Computed values

r²SCAN run on Li7TaO6 in No. 146, temp. 300 K finished: upper cut-off frequency enclosing 50% of the integrated spectral thermal conductivity κ(ω) = 66 cm⁻¹, upper cut-off frequency enclosing 90% of the integrated spectral thermal conductivity κ(ω) = 123 cm⁻¹
r2SCAN+rVV10 run on C12A7 electride (Ca6Al7O16) in No. 220 finished: cell volume per atom = 14.8 A^3/atom; vs observed: volume = 14.79 Å³/atom (diffraction)
HSE run on Nb4Cu in No. 12 finished: computed band gap = 0.00 eV
r2SCAN + SOC run on Zr2NiAs2 in P63/mmc (remark: The undoped crystal's own electrons and holes change the coefficient by 10 μV/K or more up to 10²¹ per cm³ at 300 K, up to 10²¹ at 600 K and up to 10²¹ at 900 K, and the second set's often at heavier doping and lower temperature too. Those values, of which some even have their sign reversed, hang on the overlap, and on giving electrons and holes the same relaxation time. r2SCAN can close a real gap. HSE06 gives these bands no gap) finished: intrinsic a-axis conductivity per unit relaxation time (σ_a/τ) at room temperature = 100 ×10¹⁸ per Ω m s, intrinsic a-axis conductivity per unit relaxation time (σ_a/τ) at T = 600 K = 110 ×10¹⁸ per Ω m s, intrinsic a-axis conductivity per unit relaxation time (σ_a/τ) at T = 900 K = 110 ×10¹⁸ per Ω m s, relaxation-time-normalized electrical conductivity of the undoped crystal parallel to the c axis at room temperature = 100 ×10¹⁸ per Ω m s, relaxation-time-normalized electrical conductivity of the undoped crystal parallel to the c axis at 600 K = 110 ×10¹⁸ per Ω m s, relaxation-time-normalized electrical conductivity of the undoped crystal parallel to the c axis at 900 K = 110 ×10¹⁸ per Ω m s
r²SCAN run on Sc11Pd4Ag9 in No. 65 finished: cell volume per atom = 19.2 A^3/atom
r2SCAN+rVV10 run on amorphous Hf59Ta28Al13 oxide (remark: a learned potential made the glass) finished: density = 8.325 g/cm^3, tensile modulus = 141.481 GPa, mean cationic coordination number ⟨CN⟩ = 5.985, average bond distance = 2.044 Å, formation energy per atom (E_form) = -3.460 eV atom⁻¹
r2SCAN+rVV10 with HSE06 band edges run on I-42d AgAlSe2(103) on P21/c La2SiO5(010) finished: VBO (AgAlSe2 relative to La2SiO5) = 1.70 eV, CBO (AgAlSe2 relative to La2SiO5) = -2.23 eV
r²SCAN run on PdPt12Sn3 in No. 123 finished: plasma energy = 3.11 eV, root-mean-square Fermi velocity = 2.48 ×10⁵ m/s, bulk resistivity × electron mean free path = 14.9 ×10⁻¹⁶ Ω m², minimum unscreened plasma frequency = 1.86 eV, largest principal value of ω_p = 3.58 eV, ρ × λ (best axis) = 11.7 ×10⁻¹⁶ Ω m²
HSE run on ordered Hg0.75Zn0.25Te(100) in No. 121, slab thickness = 9.6 Å finished: computed direct gap E_g,dir = 1.862 eV
r²SCAN run on SrPd9Ge3 in No. 12 finished: bulk resistivity times mean free path along the axis where the product is largest = 22.8 ×10⁻¹⁶ Ω m²
r2SCAN+rVV10 run on I41md NbP(001) on F-43m GaAs(110) finished: shortest interfacial contact distance = 2.59 Å
PET-OMat-S (machine-learned potential) run on Cu2HgSnSe2Te2 in No. 42 finished: enthalpy of formation = -0.20 eV atom⁻¹
HSE run on CuGaTeSe in I212121, (011) surface, ending in Se over Ga, from the bulk band edges finished: surface ionization potential (IP) = 5.45 eV
r²SCAN run on calcium indate (CaIn2O4) in No. 63, temp. 300 K finished: upper cut-off frequency enclosing 50% of the integrated spectral thermal conductivity κ(ω) = 73 cm⁻¹, upper cut-off frequency enclosing 90% of the integrated spectral thermal conductivity κ(ω) = 228 cm⁻¹
GGA-PBEsol run on LaSrZn2Sn2 in No. 164 finished: cell volume per atom = 26.4 A^3/atom
r²SCAN run on LiSr3TcO6 in No. 167 finished: magnetic moment per atom = 0.00 μB per atom
r²SCAN run on full-Heusler Co2FeGe(211) finished: surface energy σ = 2.26 J/m^2
r2SCAN+rVV10 run on LiGaI3 in P21/m finished: ratio of bulk modulus to shear modulus = 1.62, longitudinal sound velocity = 2.48 km/s, transverse elastic wave velocity v_t = 1.44 km/s, Debye-averaged speed of sound = 1.60 km/s, T_Debye = 148 K, amorphous limit of the lattice thermal conductivity = 0.29 W m-1 K-1
r²SCAN run on SrCuSb2 in No. 129 finished: density = 6.190 g/cm^3, average nearest-neighbor distance = 2.936 Å, unit-cell edge length a = 4.426 Å, c lattice constant = 10.81 Å, mean Sr-site bond distance (CN = 12) = 3.455 Å
r²SCAN run on KLa2OsO6 in No. 14 finished: CBM effective mass = 5.00 m₀
DFT-LDA run on Sr2IrBiO6 in No. 2 (remark: not the ground state) finished: magnetic moment per atom = 0.07 μB per atom
r²SCAN run on TaMo(110) in No. 139, slab thickness = 8.0 Å finished: average nearest-neighbor distance = 2.668 Å, extent of the slab's atomic coordinates along the surface normal = 6.159 Å, separation of the closest pair of atoms = 2.554 Å
GGA-PBEsol run on InAl2B2As5 in Cm (remark: without LO-TO splitting) finished: highest-frequency Γ mode without LO–TO splitting = 583 cm⁻¹
r2SCAN+rVV10 run on ZrSi2(010) (Cmcm) on Sr2GeSe4(100) (Ama2) (remark: this method failed a lab check: work of separation) finished: work of interfacial separation = 1.58 J/m^2
HSE run on Sr2MnTiO6 in No. 123 finished: computed band gap = 2.34 eV
HSE run on Zr2Si in I4/mcm finished: computed band gap = 0.00 eV; vs observed: band gap = 0 eV (tetragonal, metallic, no gap)
HSE run on BaTa4O11 in No. 182 finished: computed E_g^dir = 5.13 eV, computed E_g^SOC = 4.79 eV, computed lowest direct bandgap including spin-orbit interaction = 4.97 eV
SevenNet-l3i5 (machine-learned potential) run on Ta2PdAuAl2 in No. 12 finished: lowest ω_opt(Γ) (< 0 if imaginary) = 30.56 cm⁻¹
r2SCAN shifted to the HSE06 gap run on ordered Cu2Br0.5Cl2.5 in No. 59 finished: refractive index along the a axis at 589 nm = 1.34, index of refraction along b at a wavelength of 589 nm = 1.12, n (E ∥ c, λ = 589 nm) = 0.94
r²SCAN run on TiMoAl6 in No. 123 finished: principal EFG component V_zz at the Ti site = -2.55 ×10²¹ V/m², electric field gradient asymmetry η at the titanium nucleus = 0.00, magnitude of e²qQ/h at the Ti site = 15.2 MHz, highest-frequency Ti NQR line = 3.26 MHz, principal EFG component V_zz at the Mo site = -14.4 ×10²¹ V/m², electric field gradient asymmetry η at the molybdenum nucleus = 0.00
r²SCAN run on Ti4V7MoO28 in No. 146 finished: density = 2.86 g/cm^3, signed distance to the hull of all other phases (positive above) = 15 meV/atom, cohesive energy = 6.12 eV atom⁻¹, density of states at the Fermi level = 0.19 per eV per atom
r²SCAN run on Ba2CuO4 in No. 139 finished: square root of the per-axis mean-square displacement (MSD) of Ba at 298 K = 0.081 Å, square root of the per-axis mean-square displacement (MSD) of Cu at 298 K = 0.072 Å, square root of the per-axis mean-square displacement (MSD) of O at 298 K = 0.100 Å